Simulation summary

Cs2GeCl6 (space group Fm-3m)
functional: r2SCAN+rVV10
V/N: 29.0 Å³ per atom
measured: volume 29.56 Å³/atom (diffraction)

Li2BeSiS4 (space group I-4), at 300 K
functional: r2SCAN meta-GGA
median free path of the heat carriers: 81 nm
median speed of heat-carrying phonons: 3.5 km s⁻¹
τ_median of heat-conducting phonons: 21 ps

YVN2 (space group P63/mmc, hexagonal)
functional: r2SCAN meta-GGA
nitrogen electric field gradient (Vzz): -1.14 ×10²¹ V/m²
EFG asymmetry parameter η at the N site: 0.04
magnitude of the N quadrupole coupling constant: 0.563 MHz
frequency of the uppermost N NQR line: 0.428 MHz

2H-WSe2, Se-site Ge, growth conditions most conducive to defect formation
functional: r2SCAN+rVV10 with HSE06 band edges
defect formation energy at the valence band maximum (q = +2): 2.93 eV
defect formation energy at the valence band maximum (q = +1): 2.47 eV
defect formation energy at the valence band maximum (q = 0): 2.20 eV
defect formation energy at the valence band maximum (q = -1): 2.67 eV
defect formation energy at the valence band maximum (q = -2): 3.76 eV

Ca3Ga2N4 (space group C2/c), holes
functional: r2SCAN+SOC
Seebeck coefficient at 900 K and a carrier concentration of 1e+18 cm⁻³: 680 μV K⁻¹
Seebeck coefficient at 900 K and a carrier concentration of 1e+19 cm⁻³: 482 μV K⁻¹
Seebeck coefficient at 900 K and a carrier concentration of 1e+20 cm⁻³: 292 μV K⁻¹
Seebeck coefficient at 900 K and a carrier concentration of 1e+21 cm⁻³: 144 μV K⁻¹

1L GaSe in contact with Pb(111)
functional: r2SCAN+rVV10
rigid work of separation: 0.306 J/m²
monolayer–substrate separation: 3.49 angstrom
WF of the contact: 3.82 eV
shift of the vacuum level caused by the 2D overlayer: 0.106 eV

CoSnO3 (space group R-3, rhombohedral)
functional: r2SCAN+U
ratio of bulk modulus to shear modulus: 2.65
longitudinal wave velocity: 6.32 km s⁻¹
transverse acoustic velocity: 3.17 km s⁻¹
average elastic wave velocity vm: 3.55 km s⁻¹
Debye characteristic temperature: 469 K
minimum lattice thermal conductivity: 1.4 W/(m K)

Li2AlIrO4 (space group P2/m, monoclinic), -1% (100) biaxial strain
functional: r2SCAN+SOC
V/N: 8.8 Å³ per atom

Sr2MnZrSe5 (space group Cmc21, orthorhombic)
functional: r2SCAN+rVV10
closest Mn–Se contact distance: 2.44 angstrom
closest Zr–Se contact distance: 2.64 angstrom
closest Sr–Se contact distance: 3.05 angstrom

ScZr3 (space group Pmm2)
functional: r2SCAN meta-GGA
V/N: 23.6 Å³ per atom

KMgInBr6 (space group P-31c, trigonal)
functional: HSE06 hybrid DFT
calculated band gap: 4.11 eV

BaAg2Se2 (space group C2/c)
functional: r2SCAN+rVV10
ratio of bulk modulus to shear modulus: 3.83
longitudinal wave velocity: 3.10 km s⁻¹
transverse acoustic velocity: 1.37 km s⁻¹
average elastic wave velocity vm: 1.54 km s⁻¹
Debye characteristic temperature: 151 K
minimum lattice thermal conductivity: 0.35 W/(m K)